DFT results

Within DFT-HSE06, chalcopyrite magnesium silicon phosphide (uniaxial ε_[100] = +3%, ε⊥ = 0) is found to have a theoretical direct gap Eg,dir of 2.012 eV. Measurements on unstrained MgSiP2 (chalcopyrite, I-42d) find a band gap of 2.03 eV (298 K, pseudodirect, E perpendicular to c, photoconductivity).
ordered Hf0.5Zr0.5O2 in Pmn21 was studied in DFT-HSE06, where its theoretical direct gap Eg,dir equals 4.657 eV.
ordered In0.5Al0.5N in I-42d ([001] axis strained uniaxially by -1.5%) was studied in DFT-PBEsol, where its theoretical direct gap Eg,dir equals 1.312 eV. Experimentally, In0.5Al0.5N (alloy, wurtzite, P63mc) has an optical gap of 2.56 eV (film, sputtered on sapphire, degenerate n-type 10^20-10^21 cm-3, Burstein-Moss shifted).
Ba3As2Bi in P-62m was studied in DFT-HSE06, where its theoretical direct gap Eg,dir equals 1.025 eV.
Within DFT-r2SCAN, RbBaSrO6I in R3 is found to have a theoretical direct gap Eg,dir of 2.935 eV.
Cd2Zn3SSe4 in R3m ((11-20) in-plane biaxial strain of -4.5%, no out-of-plane cell relaxation) was studied in DFT-HSE06, where its theoretical direct gap Eg,dir equals 2.031 eV, its strain energy per atom equals 46.80 meV per atom and its mean in-plane stress (negative in compression) equals -7.334 GPa.
C29H23OP in Cc was studied in DD-r2SCANH, where its theoretical direct gap Eg,dir equals 5.971 eV.
Within HSE06+D3, C18H10F6 in P-1 (at 2 GPa) is found to have a theoretical direct gap Eg,dir of 1.925 eV.
CsRb2AgF4 in Imm2 was studied in DFT-PBEsol, where its theoretical direct gap Eg,dir equals 2.130 eV.
Within HSE06@PBE, HfWO5 in Pm is found to have a theoretical direct gap Eg,dir of 3.333 eV.
BiSbTe3 in R3m was studied in HSE06+D3, where its theoretical direct gap Eg,dir equals 0.586 eV.
Within evGW0@r2SCAN, vacancy-ordered double perovskite caesium hexachloroplatinate in Fm-3m is found to have a theoretical direct gap Eg,dir of 5.038 eV. Measurements on it find an optical gap of 2.16 eV (powder).
A two-dimensional crystal of boron monoselenide (BSe) (parallel bilayer, Se-on-Se stacking) was studied in r2SCAN+rVV10, where its theoretical direct gap Eg,dir equals 3.341 eV.
SnPS3 in R-3 was studied in DFT-HSE06, where its theoretical direct gap Eg,dir equals 2.379 eV.
In4GaP4Sb in Imm2 was studied in DFT-HSE06, where its theoretical direct gap Eg,dir equals 0.774 eV.
In3GaP3As in Amm2 (+1% equibiaxial strain in (001)) was studied in evGW0@r2SCAN, where its theoretical direct gap Eg,dir equals 1.219 eV.
Within DD-PBE0, AgAuGa2O4 in C2 is found to have a theoretical direct gap Eg,dir of 2.745 eV.
Within DD-RSH-CAM, Y2CN2O2 in P-3m1 (-1.5% biaxial strain in the (0001) plane) is found to have a theoretical direct gap Eg,dir of 6.288 eV.
BiSF in P63mc was studied in DFT-HSE06, where its theoretical direct gap Eg,dir equals 2.683 eV.
ordered SrSe0.25Te0.75 in Cmmm ([100] axis strained uniaxially by -2.4%) was studied in GLLB-SC, where its theoretical direct gap Eg,dir equals 3.450 eV.
CdSnBr6 in R-3 (on the lattice of CdOsBr6) was studied in DFT-HSE06, where its theoretical direct gap Eg,dir equals 2.070 eV.
Within HSE06@PBE, HfZrSn2S8 in C2/m (+1.2% biaxial strain in the (001) plane) is found to have a theoretical direct gap Eg,dir of 1.113 eV.
Within ωB97X, HfZrGe2O8 in I-4m2 (+3% biaxial strain in the (100) plane) is found to have a theoretical direct gap Eg,dir of 11.00 eV.
Within DFT-r2SCAN, ZnCd4S2Se3 in R3m (-1% biaxial strain in the (0001) plane) is found to have a theoretical direct gap Eg,dir of 1.032 eV.